Formula  Space group  Case  Method  Softest optical mode frequency at q = 0 (negative if unstable) [1/cm]  Direction-averaged CLTE at room temperature [ppm/K]  Gruneisen gamma at room temperature  Isobaric heat capacity at room temperature [J/(mol K)]  S(298.15 K) [J/(mol K)]  experimental value
α-CdSO4  Pmn21  at 2 GPa  PET-OMAD-S (machine-learned potential)  62.50  8.083  0.750  102.18  125.40  CdSO4 (Pmn21) at ambient pressure: heat capacity 99.6 J/(mol K) (298.15 K, calorimetry); CdSO4 (orthorhombic, Pmn21) at ambient pressure: standard entropy 123 J/(mol K) (298 K)